Crystal, Symmetry, Case, Functional, Remark, Result, measured
VSeCl, I-4m2, -, r²SCAN, -, largest atom-resolved magnetic moment 1.85 μB; magnetization 0.36 T; E(lowest non-FM order) − E(FM) 2 meV per magnetic atom, -
Pt3Bi2S2, I213, -, r²SCAN, -, ΔH_f -0.38 eV/atom, -
KMgP, P4/nmm, -, GGA-PBEsol, -, mass density 2.131 g/cm3; average nearest-neighbour interatomic distance 2.877 Å; lattice constant a 4.422 Å; lattice parameter c 7.523 Å; avg. NN distance at the P site (4 neighbors) 2.625 Å, "a = 4.446, c = 7.544 Å"
NbV3O8, Cmmm, "neutral oxygen self-interstitial (O_i), 24-atom host supercell", r2SCAN+rVV10, -, DOS near E_F (about ±0.4 eV) 0.197 states/eV per atom; electron spin polarization in an energy window around E_F 95.84 %; total magnetic moment per cell 6 μB; highest spin magnetic moment among all atomic sites 1.255 μB, -
Cs2IrReO8, I-42m, ISPIN = 1, r²SCAN, -, mass density 4.83 g/cm3; energy of cohesion 4.64 eV/atom, -
PbZn5P2Br6, Pm, -, HSE06 with spin-orbit coupling, -, fraction of the CBM spin texture along a single axis (HSE06) 66 %; HSE06 spin splitting at the conduction band minimum 102 meV; Rashba spin-orbit coupling parameter at the bottom of the conduction band in HSE06 0.57 eV Å; HSE06-calculated overall uniaxial share of spin polarisation at the conduction band edge 54 %, -
Cs2CdMn2S4, P42/nnm, -, r2SCAN+rVV10, -, calculated energy band gap 2.54 eV, -
ErPt2Al, R-3m, -, GGA-PBE, -, ΔH_f -1.17 eV/atom, -
O3-NaCoO2, R-3m, at a pressure of 2.5 GPa, GGA-PBEsol, -, lowest zone-center optical phonon frequency (negative if imaginary) 207.5 cm-1; Tr(κ_L)/3 at 300 K 38.75 W/m-K; 300 K lattice thermal conductivity (LTC) transverse to the c axis 50.75 W/m-K; c-axis κ_lat at 300 K 14.76 W/m-K; direction-averaged lattice contribution to the thermal conductivity at 300 K with every element isotopically pure 38.78 W/m-K, "NaCoO2 (R-3m) at ambient pressure: thermal conductivity = 37 W/(m K) (in the basal plane, 300 K)"
Mg3MnO4, Pmmn, -, r2SCAN+rVV10, -, largest atom-resolved magnetic moment 4.03 μB; magnetization 0.00 T; E(lowest non-FM order) − E(FM) -34.3 meV per magnetic atom, -
LiLaMnTe3, Cmcm, -, r²SCAN, -, magnetic moment 0.00 Bohr magnetons per atom, -
ZnAl2GeO6, R3, -, r²SCAN, -, effective mass of electrons 0.36 m_0, -
BaB2O4, P212121, -, r²SCAN, -, magnetic moment 0.00 Bohr magnetons per atom, -
BiHg2Cl5, Pmc21, -, r²SCAN, -, mass density 5.06 g/cm3; decomposition energy (negative if stable) 79 meV atom⁻¹; energy of cohesion 2.06 eV/atom, -
BaCO3, Pmmn, -, HSE06, -, calculated smallest direct gap 6.55 eV, -
Cu2Cr3SbSe8, R-3m, -, r²SCAN, -, magnetic moment 0.60 Bohr magnetons per atom, -
c-BP, -, -, PBE+D3(BJ), -, hole eff. mass (directional harmonic avg.) 0.286 m_0, -
AlB2-type NbB2, P6/mmm, +2% uniaxial strain along [11-20], r²SCAN, without LO-TO splitting, highest Γ-point phonon frequency 791 cm-1, -
FeCrO4Br, Imm2, -, r2SCAN+U+rVV10, -, mass density 3.55 g/cm3; decomposition energy (negative if stable) 156 meV atom⁻¹, -
TiSiC2, R3m, -0.75% biaxial strain parallel to (0001), MACE-MPA-0 (machine-learned potential), -, elastic strain energy 1.590 meV atom⁻¹; mean in-plane stress (negative in compression) -2.921 GPa, -
K2NiAs2, Cmcm, -, GGA-PBE, -, mass density 3.36 g/cm3; decomposition energy (negative if stable) 125 meV atom⁻¹; energy of cohesion 2.79 eV/atom; electronic DOS g(E_F) 0.66 per eV per atom, -
Mg6SbAs3, Cm, -, PET-OMAD-S (machine-learned potential), -, ΔH_f -0.54 eV/atom, -
B1 SrSe, -, -, HSE06, -, calculated energy band gap 3.42 eV, "band gap = 3.81 eV (NaCl type, single crystal, 2 K, indirect, X conduction band to Γ valence band)"
TaSeS, P63mc, -, r²SCAN, the magnetic order is undecided, magnetization 0.00 T; magnitude of the spin polarisation P at the Fermi energy 0.0 %; E(lowest non-FM order) − E(FM) -1 meV per magnetic atom, -